MACE-MPA-0 (machine-learned potential) gives Ga7P2N4Sb in R3m, rhombohedral a volume of 16.7 Å³/atom.

r²SCAN predicts that Sr2ZnMoO6 in Fm-3m (no spin) has a bulk modulus of 154 GPa.

r²SCAN predicts that Va_N[0] in NdTa2N4 in Cmcm, orthorhombic (μ_N at the N-rich limit) has a formation energy of 2.84 eV.

r²SCAN predicts that ZrIn2 in Pnma, orthorhombic has a reflectance (450 nm) of 51 %, a reflectance (550 nm) of 50 %, a reflectance (633 nm) of 51 % and a reflectance (650 nm) of 51 %.

r²SCAN gives PtSc6O12 in R-3, rhombohedral (600 K) a cubic forces at classical thermal displacements percent of harmonic of 22, a four phonon percent of heat carrying phonons scattering of 36 and a tunnelling percent of conductivity of 47.

r2SCAN+rVV10 predicts that PrNdH2I4 in P-6m2, hexagonal (remark: 4f levels left out) has an energy above hull of 1 meV/atom, a density of 5.74 g/cm³ and a formation energy with spin-orbit coupling of -1.426 eV/atom.

r²SCAN gives TiNb3Ga4 in Pmm2, orthorhombic (biaxially strained by +3% in the (001) plane, cell otherwise fixed) a mean distance to the nearest neighbour of 2.586 Å, a shortest distance from Nb to its first shell of neighbours of 2.662 Å and a longest distance from Nb to its first shell of neighbours of 3.296 Å.

r²SCAN gives Mo3FeB3 in Cmcm, orthorhombic a volume of 10.3 Å³/atom.

WC predicts that AgGaS2 in P3m1, trigonal has a calculated smallest direct gap of 1.064 eV. In experiments on AgGaS2 (I-42d), the band gap is 2.73 eV.

r²SCAN gives CoSc2S4 in Fd-3m, cubic a formation energy of -1.69 eV/atom.

PBEsol+D3(BJ) predicts that TeSe2 in C2/m, monoclinic ((100) biaxial strain, ε = -1.5%) has an energy relative to the unstrained cell of 3.530 meV/atom and a mean in-plane stress, positive in tension of -1.153 GPa.

GGA-PBEsol predicts that Ti5Mn4 in P-31m has a shear modulus of 56 GPa and a Young's modulus of 152 GPa.

HSE predicts that K4Ge(P2S6)2 in C2/c, monoclinic has a calculated least direct gap of 3.22 eV and a calculated band gap with spin-orbit coupling of 3.16 eV. In experiments on K4Ge(P2S6)2 (monoclinic), the band gap is 3.0 eV (single crystal).

r2SCAN+rVV10 gives melt-quenched amorphous germanium-tellurium (37 at.% Ge and 63 at.% Te) (remark: a learned potential made the glass; its conductivities tend to be high) a Cahill-Pohl minimum thermal conductivity at 300 K of 0.27 W/(m K), a Cahill-Pohl minimum thermal conductivity at high temperature of 0.27 W/(m K), a longitudinal speed of sound of 2.38 km/s and a transverse speed of sound of 1.29 km/s.

r²SCAN gives ScFe6P4 in P-6m2, hexagonal a mean Bader basin volume (Sc) of 9.9 Å³, a mean Bader basin volume (Fe) of 10.2 Å³ and a mean Bader basin volume (P) of 15.1 Å³.

HSE06+BSE predicts that Sr3V2O8 in C2/m, monoclinic (with the lattice vectors of Ca3V2O8) has a binding energy of the lowest direct exciton of 1.762 eV, an energy of the lowest bright exciton of 4.214 eV and a refractive index at 589 nm with excitons of 2.023.

r²SCAN gives LaNdCo3 in Cmc21, orthorhombic a bulk modulus of 69 GPa.

PBEsol+SOC predicts that Fe5Ni2 in C2/m, monoclinic has a net magnetic moment of 1.96 μB/atom.

GGA-PBEsol predicts that the (010) surface of HfGe in Cmcm (10.0 Å film) has a work function of 3.82 eV.

r²SCAN predicts that SrCaMg2Si2 in P-3m1 has a unscreened plasma energy of free electrons of 1.64 eV, a least unscreened plasma energy over polarisations of 1.54 eV, a lowest plasmon of 12.45 eV, an interband onset of 0.65 eV, a sunlight absorbed by an opaque piece of 54 % and a daylight through a 10 nm film of 18 %.

r2SCAN+U predicts that the Mn2In2O7 (110) surface in Fd-3m, cubic (top layer a half layer of MnIn, then 2 O, from the bulk band edges) has a surface ionization energy of 6.24 eV.

r2SCAN+rVV10 gives Ba2In2SnBi4 in C2/m, monoclinic a mean Bader charge (Ba) of 1.26 e, a mean Bader charge (In) of 0.12 e, a mean Bader charge (Sn) of 0.09 e and a mean Bader charge (Bi) of -0.71 e.

r²SCAN gives FePd8Ag2 in C2/m, monoclinic a mean Bader basin volume (Fe) of 10.7 Å³, a mean Bader basin volume (Pd) of 15.7 Å³ and a mean Bader basin volume (Ag) of 15.2 Å³.

HSE gives Mg on In's site in Li2In2SiSe6 in Cc (site 4a at 0.02 0.4 0.31) a transition level above valence band (+1/-1) of 0.64 eV and a transition level below conduction band (+1/-1) of 1.81 eV.